Computed values

rSCAN gives Rb₄ClBr₃ in No. 221 (-1.2% uniaxial strain along [110]) a calculated band gap of 4.89 eV.

r2SCAN meta-GGA predicts that intermetallic Ta₆MoOs in No. 139 has a calculated band gap of 0.00 eV.

HSE06 hybrid DFT predicts that the hafnium gallium carbide Hf₁₀Ga₆C in No. 162 has a calculated band gap of 0.00 eV.

r2SCAN+rVV10 predicts that the copper hafnium ruthenium sulfide Cu₂HfRuS₅ in No. 31 has a calculated band gap of 0.00 eV.

HSE06 hybrid DFT predicts that Cd5S4Se in R3m (at 6 GPa) has a calculated band gap of 1.87 eV.

HSE06 hybrid DFT gives intermetallic CaRuSn in No. 129 a calculated band gap of 0.00 eV.

r2SCAN+U+rVV10 predicts that KMgCo2Cl8 in P-1 has a calculated band gap of 0.12 eV.

HSE06 hybrid DFT predicts that the hafnium vanadium selenide HfVSe₄ in No. 12 has a calculated band gap of 0.00 eV.

HSE06 hybrid DFT gives the rubidium potassium calcium hydride RbKCaH₄ in No. 107 a calculated band gap of 4.49 eV.

HSE06 hybrid DFT gives the calcium strontium vanadium oxide CaSrV₂O₆ in No. 121 (at 4 GPa) a calculated band gap of 0.00 eV.

an optimally tuned hybrid with spin-orbit coupling gives LaVO4 in P21/c (on the r2SCAN structure) a calculated band gap of 5.71 eV. Experimentally, it has a band gap of 3.5 eV (monoclinic monazite, powder).

evGW@r2SCAN gives cubic LaAlO₃ in No. 221 a calculated band gap of 5.71 eV. Experimentally, LaAlO3 (amorphous) has a band gap of 5.6 eV.

HSE06 hybrid DFT gives Ca2MnNbO6 in P21/c a calculated band gap of 1.72 eV.

r2SCAN meta-GGA gives spinel MgSc2Se4 in Fd-3m a calculated band gap of 1.53 eV. In the lab, it shows a band gap of 2.3 eV (powder, optical absorption).

r2SCAN meta-GGA predicts that the cobalt niobium oxide CoNbO₃ in No. 148 (remark: not the ground state) has a calculated band gap of 0.61 eV.

HSE06 hybrid DFT predicts that the calcium copper sulfide CaCu₂S₂ in No. 141 has a calculated band gap of 2.75 eV.

DD-r2SCANH gives the sodium barium strontium antimonide Na₂BaSrSb₂ in No. 115 a calculated band gap of 2.33 eV.

HSE06 hybrid DFT predicts that the copper niobium fluoride CuNbF₆ in No. 132 has a calculated band gap of 2.06 eV.

PBEsol+DMFT predicts that Ti5Cr3C2N2 in C2 has a calculated band gap of 0.00 eV.

HSE06 hybrid DFT predicts that the strontium zirconium nitride SrZrN₂ in No. 166 has a calculated band gap of 1.16 eV.

HSE06 hybrid DFT gives Pb27TiSn8Te36 in Pmm2 a calculated band gap of 0.68 eV.

HSE06 hybrid DFT predicts that La₄GeAs₂Te in No. 10 has a calculated band gap of 0.00 eV.

HSE06 hybrid DFT gives the cesium potassium zirconium sulfide CsKZrS₃ in No. 15 a calculated band gap of 3.00 eV.

HSE06 hybrid DFT gives Li₂SiSSe₂ in No. 44 a calculated band gap of 1.42 eV.